SnZnF6 (Pn-3, cubic), ion: Mn2+ by a hybrid's calculation of manganese's light (HSE06 ΔSCF on r2SCAN+U's structure, scaled to measurement) -> emission energy E_em of Mn²⁺ 2.35 eV